Computed values

| Crystal | Symmetry | System | expt. | Functional | Remark | Result |
|---|---|---|---|---|---|---|
| SrGe(PO4)2 | C2/c, monoclinic | - | - | r2SCAN | - | constant-volume heat capacity (Cv, 50 K) 26 J/(mol K); constant-volume heat capacity (Cv, 100 K) 76 J/(mol K); constant-volume heat capacity (Cv, 200 K) 148 J/(mol K); constant-volume heat capacity (Cv, 298 K) 193 J/(mol K); constant-volume heat capacity (Cv, 600 K) 258 J/(mol K); constant-volume heat capacity (Cv, 1000 K) 282 J/(mol K) |
| ScGa3 | R-3m, rhombohedral | - | ScGa3 (Pm-3m): Sommerfeld coefficient 7.04 mJ/(mol K²) (below 8 K, from the heat capacity, on a single crystal) | r2SCAN | - | energy above the convex hull 26 meV/atom; energy of cohesion 3.62 eV per atom; density of states at the Fermi energy 0.26 per eV per atom; band value of the electronic specific heat coefficient 2.48 mJ/(mol K²); ρ 6.21 g/cc |
| Ta2Te2Se | C2/m | - | - | r2SCAN+rVV10 | - | energy above the convex hull 0.0 meV/atom; energy of cohesion 5.46 eV per atom; density of states at the Fermi energy 0.29 per eV per atom; band value of the electronic specific heat coefficient 3.40 mJ/(mol K²); ρ 9.28 g/cc; formation energy with SOC -0.580 eV per atom |
| K4Pu3ZrTe8 | R-3m, rhombohedral | - | - | r2SCAN+rVV10 | - | energy above the convex hull 5 meV/atom; energy of cohesion 3.93 eV per atom; density of states at the Fermi energy 0.59 per eV per atom; band value of the electronic specific heat coefficient 22.2 mJ/(mol K²); ρ 5.86 g/cc; formation energy with SOC -1.355 eV per atom |
| VPb | P213, cubic | - | - | PBEsol+DMFT | - | Sommerfeld constant 8.886 mJ/(mol K²) |
| Rh3CuGa4 | I4/mmm, tetragonal | - | - | r2SCAN | - | energy above the convex hull 63 meV/atom; energy of cohesion 4.48 eV per atom; density of states at the Fermi energy 0.29 per eV per atom; band value of the electronic specific heat coefficient 5.44 mJ/(mol K²); ρ 9.94 g/cc |
| HfRhGa5 | P4/mmm | - | - | r2SCAN | - | energy above the convex hull 0.0 meV/atom; energy of cohesion 4.20 eV per atom; density of states at the Fermi energy 0.30 per eV per atom; band value of the electronic specific heat coefficient 5.04 mJ/(mol K²); ρ 8.97 g/cc; formation energy with SOC -0.483 eV per atom |
| LaPdGe2 | Immm, orthorhombic | - | - | r2SCAN | - | energy above the convex hull 30 meV/atom; energy of cohesion 4.80 eV per atom; density of states at the Fermi energy 0.36 per eV per atom; band value of the electronic specific heat coefficient 3.40 mJ/(mol K²); ρ 7.73 g/cc |
| Zr2VSb | P4/mmm, tetragonal | in the unit cell of Zr2NbSb | - | PBEsol+DMFT | - | Sommerfeld constant 13.132 mJ/(mol K²) |
| Ti3Rh12Sn | P4/mmm, tetragonal | - | - | r2SCAN | - | energy above the convex hull 2 meV/atom; energy of cohesion 5.74 eV per atom; density of states at the Fermi energy 0.84 per eV per atom; band value of the electronic specific heat coefficient 31.8 mJ/(mol K²); ρ 10.91 g/cc; formation energy with SOC -0.573 eV per atom |
| Mn3Ni | Pm-3m, cubic | - | - | PBEsol | doubtful | lowest Γ-point phonon frequency excluding acoustic modes (imaginary reported as negative) 60.29 1/cm; directionally averaged linear coefficient of thermal expansion (CTE) at room temperature 9.673 ppm/K; average Grüneisen parameter at room temperature 2.253; C_p(300 K) 96.44 J/(mol K); entropy (298.15 K) 108.12 J/(mol K) |
| HfV3P2 | I4mm | - | - | PBEsol+DMFT | - | Sommerfeld constant 15.756 mJ/(mol K²) |
| Ca2OTe | P4/nmm | - | - | r2SCAN | - | constant-volume heat capacity (Cv, 50 K) 26.4 J/(mol K); constant-volume heat capacity (Cv, 100 K) 54.8 J/(mol K); constant-volume heat capacity (Cv, 200 K) 81.2 J/(mol K); constant-volume heat capacity (Cv, 298 K) 90.4 J/(mol K); constant-volume heat capacity (Cv, 600 K) 97.2 J/(mol K); constant-volume heat capacity (Cv, 1000 K) 98.8 J/(mol K) |
| BaSr3Ge2 | Pmc21 | - | - | r2SCAN | - | S_vib(50 K) 52.2 J/(mol K); S_vib(100 K) 126.6 J/(mol K); S_vib(200 K) 221.4 J/(mol K); S_vib(298 K) 279.0 J/(mol K); S_vib(600 K) 382.8 J/(mol K); S_vib(1000 K) 459.0 J/(mol K) |
| Chevrel-phase NdMo6Se8 | - | - | - | r2SCAN | - | energy above the convex hull 0.0 meV/atom; density of states at the Fermi energy 0.55 per eV per atom; band value of the electronic specific heat coefficient 19.4 mJ/(mol K²); ρ 7.12 g/cc |
| Y5AlSi6O21 | C2, monoclinic | - | - | r2SCAN, harmonic, at constant volume | - | C_v (r2SCAN, harmonic, T = 298 K) 551 J/(mol K) |
| NbMo2 | Fmmm | - | - | PET-OMAD-S (machine-learned potential) | - | lowest Γ-point phonon frequency excluding acoustic modes (imaginary reported as negative) 142.3 1/cm; directionally averaged linear coefficient of thermal expansion (CTE) at room temperature 5.290 ppm/K; average Grüneisen parameter at room temperature 1.455; C_p(300 K) 70.38 J/(mol K); entropy (298.15 K) 88.38 J/(mol K) |
| SrAg8Ga4 | I4/mmm | - | - | r2SCAN | - | energy above the convex hull 49 meV/atom; energy of cohesion 2.91 eV per atom; density of states at the Fermi energy 0.26 per eV per atom; band value of the electronic specific heat coefficient 7.9 mJ/(mol K²); ρ 8.61 g/cc |
| CrB4 | Immm, orthorhombic | (001) plane strained biaxially by +0.8% | - | PBEsol+DMFT | - | Sommerfeld constant 1.490 mJ/(mol K²) |
| CoAl2Cr3S8 | R3m, rhombohedral | - | - | r2SCAN | - | constant-volume heat capacity (Cv, 50 K) 38 J/(mol K); constant-volume heat capacity (Cv, 100 K) 134 J/(mol K); constant-volume heat capacity (Cv, 200 K) 258 J/(mol K); constant-volume heat capacity (Cv, 298 K) 302 J/(mol K); constant-volume heat capacity (Cv, 600 K) 336 J/(mol K); constant-volume heat capacity (Cv, 1000 K) 344 J/(mol K) |
| TiNi6Ge6 | P6/mmm, hexagonal | - | - | PBEsol+DMFT | - | Sommerfeld constant 31.28 mJ/(mol K²) |
| RhIrGaAl | P4mm, tetragonal | - | - | r2SCAN | - | energy above the convex hull 40 meV/atom; energy of cohesion 5.59 eV per atom; density of states at the Fermi energy 0.31 per eV per atom; band value of the electronic specific heat coefficient 2.88 mJ/(mol K²); ρ 12.07 g/cc; formation energy with SOC -0.826 eV per atom |
| IrPtSn4 | P4/mmm, tetragonal | - | - | r2SCAN | - | energy above the convex hull 0.0 meV/atom; energy of cohesion 4.70 eV per atom; density of states at the Fermi energy 0.22 per eV per atom; band value of the electronic specific heat coefficient 3.06 mJ/(mol K²); ρ 10.87 g/cc; formation energy with SOC -0.374 eV per atom |
| SrSc2Pt3 | P4/mmm, tetragonal | - | - | r2SCAN | - | energy above the convex hull 26 meV/atom; energy of cohesion 5.64 eV per atom; density of states at the Fermi energy 0.53 per eV per atom; band value of the electronic specific heat coefficient 7.56 mJ/(mol K²); ρ 10.65 g/cc; formation energy with SOC -1.114 eV per atom |